{"compound": "Li₅Y₂Al₃Si₄", "space_group": "Immm, #71", "method": "GGA-PBE", "volumetric mass density [g/cm3]": 2.70, "atomisation energy per atom [eV per atom]": 3.52, "DOS at the Fermi level [per eV per atom]": 0.22}
{"compound": "Tl₃SCl", "space_group": "Pnma, #62", "method": "r²SCAN+rVV10", "volumetric mass density [g/cm3]": 7.73, "decomposition energy ΔEd (compound minus competing phases) [meV per atom]": 102, "atomisation energy per atom [eV per atom]": 2.93, "DOS at the Fermi level [per eV per atom]": 0.01}
{"compound": "RbGaH2", "space_group": "Cmcm", "method": "r²SCAN", "volumetric mass density [g/cm3]": 3.27, "decomposition energy ΔEd (compound minus competing phases) [meV per atom]": 7, "atomisation energy per atom [eV per atom]": 2.36}
{"compound": "TiSiC2", "space_group": "P-4m2", "method": "GGA-PBEsol", "ΘD (elastic) [K]": 592.7}
{"compound": "Ga₂TeS", "space_group": "R3m, #160", "system": "2D slab, layer count 1", "method": "PET-OMat-S+D3(BJ) (machine-learned potential)", "energy of cleavage [J m⁻²]": 0.30}
{"compound": "NaBO2", "space_group": "Pnma", "method": "r²SCAN", "magnetic moment per atom [Bohr magnetons per atom]": 0.00}
{"compound": "orthorhombic lanthanum orthotantalate", "method": "r²SCAN+rVV10", "lowest optic-mode frequency ω_opt,min [cm-1]": 55, "highest optical phonon frequency for q → 0 including the nonanalytic term [cm-1]": 852, "combined spectral width of the hyperbolic regions [cm-1]": 629, "wavenumber of the lowest infrared-active vibration [cm-1]": 79}
{"compound": "Na₂FeVO₄", "space_group": "P2/m, #10", "method": "r²SCAN+U", "E_form [eV per atom]": -2.07}
{"compound": "CaLu₂HfO₆", "space_group": "R3, #146", "method": "HSE", "calculated bandgap [eV]": 6.11}
{"compound": "half-Heusler titanium cobalt antimonide", "space_group": "F4̄3m, #216", "system": "under 4 GPa", "measured": "TiCoSb (half-Heusler, F-43m) at ambient pressure: highest zone-centre phonon = 264 cm⁻¹ (300 K, Raman spectroscopy)", "method": "r²SCAN", "remark": "without LO-TO splitting", "ω_max(Γ) [cm-1]": 275}
{"compound": "Ac₂Ti₃Si₂O₁₃", "space_group": "Cm, #8", "method": "r²SCAN", "atomic volume [Å3/atom]": 12.7}
{"compound": "Ra4AcSbPo4", "space_group": "I4/mmm", "method": "r²SCAN+rVV10", "E_form [eV per atom]": -1.64}
{"compound": "Th3Bi2", "space_group": "I4/mmm", "method": "r²SCAN+rVV10", "volumetric mass density [g/cm3]": 11.41, "atomisation energy per atom [eV per atom]": 5.47, "DOS at the Fermi level [per eV per atom]": 0.66}
{"compound": "CoMnF₄", "space_group": "C2/m, #12", "method": "r²SCAN+U", "volumetric mass density [g/cm3]": 4.30, "decomposition energy ΔEd (compound minus competing phases) [meV per atom]": 65}
{"compound": "LaSiH", "space_group": "Cmcm", "method": "r²SCAN", "300 K resistivity of 8-nm-wide square nanowires calculated with the r²SCAN functional [μΩ cm]": 51.4}
{"compound": "CaAl₂Ge₂", "space_group": "P3̄m1, #164", "measured": "volume = 21.68 Å³/atom (293 K, diffraction)", "method": "r²SCAN", "atomic volume [Å3/atom]": 21.5}
{"compound": "BaTiO3", "space_group": "P4mm", "measured": "BaTiO3 (HT phase): density = 6.1 g/cm³", "method": "GGA-PBEsol", "volumetric mass density [g/cm3]": 6.12}
{"compound": "YMnCo₄", "space_group": "Cmmm, #65", "method": "r²SCAN", "maximum local magnetic moment [Bohr magnetons]": 3.48, "saturation magnetic polarisation Js [T]": 1.32, "spin polarization ratio at the Fermi energy (absolute value) [%]": 64, "energy of the lowest non-ferromagnetic order relative to the ferromagnetic state [meV per magnetic atom]": 52}
{"compound": "IrPtNiAl3", "space_group": "P4mm", "method": "GGA-PBEsol", "bulk modulus B0 [GPa]": 206}
{"compound": "CaZrSiO₅", "space_group": "C2/c, #15", "method": "HSE", "calculated direct band gap [eV]": 6.29}
{"compound": "BaGaSiH", "space_group": "P3m1, #156", "method": "LDA", "calculated smallest direct gap [eV]": 0.908}
{"compound": "Cs₄Na₃Ac₇O₁₄", "space_group": "R3̄m, #166", "method": "r²SCAN", "static relative permittivity": 20.1}
{"compound": "Ni3Ti-type HfPt₃", "method": "r²SCAN", "volumetric mass density [g/cm3]": 19.71, "decomposition energy ΔEd (compound minus competing phases) [meV per atom]": -148, "atomisation energy per atom [eV per atom]": 7.00, "DOS at the Fermi level [per eV per atom]": 0.09}
{"compound": "CdTe doped to 10^17.2 cm⁻³ with arsenic and grown at 1000 °C with the anion chemical potential a fraction 0.25 of the way from the anion-poor to the anion-rich limit", "method": "r²SCAN", "log10 of the p-type carrier density in 1/cm³": 17.83, "acceptor energy level [eV]": 0.0518, "supersaturation of the dopant [eV]": -1.19}